DFT results

vdW-DF2 gives SbOBr [P4/nmm, No. 129] a mean atomic volume of 22.5 Å^3/atom.
PBEsol gives Mg4SSe2Te [Pmm2, No. 25] (at 2 GPa) a mean atomic volume of 25.7 Å^3/atom.
r2SCAN gives LuTi2Co3 [P4/mmm] a mean atomic volume of 14.7 Å^3/atom.
r2SCAN gives In2Sr2Ba3 [R-3m, No. 166] a mean atomic volume of 43.2 Å^3/atom.
r2SCAN+rVV10 gives VTlK2Se4 [I-42m, No. 121] a mean atomic volume of 29.5 Å^3/atom.
optPBE-vdW gives Ca2AuPd [P4/mmm] a mean atomic volume of 23.2 Å^3/atom.
r2SCAN+rVV10 gives C6H4N2S2 [P2_12_12_1, No. 19] a mean atomic volume of 12.0 Å^3/atom. As measured, it has a volume of 12.85 Å³/atom (293 K, diffraction).
r2SCAN+rVV10 gives Ge8Te7Se [R3m, No. 160] a mean atomic volume of 26.8 Å^3/atom.
PBEsol predicts that wurtzite ZnS has a mean atomic volume of 19.3 Å^3/atom. Experimentally, ZnS (P63mc) has a volume of 19.81 Å³/atom (diffraction).
r2SCANh gives rock-salt ScN [Fm-3m] a mean atomic volume of 11.3 Å^3/atom. In the lab, ScN (Fm-3m) shows a volume of 10.94 Å³/atom (diffraction).
PBEsol gives V4NbGe [Cmmm, No. 65] a mean atomic volume of 14.0 Å^3/atom.
PBEsol predicts that Zn2Ti6C [P4/mmm, No. 123] has a mean atomic volume of 14.7 Å^3/atom.
PBEsol gives MgLaCoAl2 [P4/mmm] a mean atomic volume of 19.6 Å^3/atom.
r2SCAN+U gives Hf2ZnCu4AgCs4F24 [C2/m, No. 12] a mean atomic volume of 17.3 Å^3/atom.
r2SCAN+U gives Na2CdNiF6 [P21/c] a mean atomic volume of 12.5 Å^3/atom.
r2SCAN+rVV10 predicts that TlCs2GeCl5 [Cmc2_1, No. 36] has a mean atomic volume of 32.6 Å^3/atom.
optB88-vdW gives chalcopyrite ZnSiAs2 (at 2 GPa) a mean atomic volume of 21.7 Å^3/atom.
r2SCAN gives Sc3RhC4 [C2/m] a mean atomic volume of 11.6 Å^3/atom. As measured, it has a volume of 11.55 Å³/atom (diffraction).
r2SCAN predicts that AuPtPd2 [P4/mmm, No. 123] has a mean atomic volume of 15.6 Å^3/atom.
r2SCAN+rVV10 predicts that NpFr2Cl6 [Fm-3m, No. 225] has a mean atomic volume of 33.2 Å^3/atom.
SevenNet-0 (machine-learned potential) predicts that Cu3SeF2 [Immm] (remark: doubtful: it relaxed to a cell whose proportions differ from the given one's by over 8%) has a mean atomic volume of 13.7 Å^3/atom.
PBEsol predicts that Mg5B3O9F [Cm, No. 8] has a mean atomic volume of 9.7 Å^3/atom.
BEEF-vdW gives geikielite (TiMgO3) [R-3, No. 148] (+1% biaxial strain in the (11-20) plane) a mean atomic volume of 10.7 Å^3/atom. In experiments on unstrained TiMgO3 (R-3), the volume is 10.25 Å³/atom (diffraction).
r2SCAN gives Mo2Tc [I4/mmm] a mean atomic volume of 15.2 Å^3/atom.
SevenNet-0 (machine-learned potential) gives elpasolite BiAgCs2Cl6 (-2.25% biaxial strain in the (001) plane) a mean atomic volume of 32.5 Å^3/atom. As measured, unstrained BiAgCs2Cl6 (Fm-3m) has a volume of 31.43 Å³/atom (293 K, diffraction).
vdW-DF-cx gives PtAl3 [P-3m1] a mean atomic volume of 15.7 Å^3/atom.
HSE06 predicts that CaGe [Cmcm, No. 63] has a mean atomic volume of 24.9 Å^3/atom.
r2SCAN predicts that SnInPd4Y2 [P-3m1, No. 164] has a mean atomic volume of 20.2 Å^3/atom.
PET-MAD-S 1.6 (machine-learned potential) gives AlNaPo2 [I4/mcm, No. 140] a mean atomic volume of 32.1 Å^3/atom.
LDA gives Ga6Se5S [P3m1] (at 6 GPa) a mean atomic volume of 20.5 Å^3/atom.
LAK predicts that B2 GaCo (+3% biaxial strain in the (111) plane) has a mean atomic volume of 12.5 Å^3/atom. Experiment gives unstrained GaCo (Pm-3m) a volume of 11.98 Å³/atom (diffraction).
r2SCAN+D3(BJ) predicts that AlSeAt [C2/m, No. 12] has a mean atomic volume of 33.8 Å^3/atom.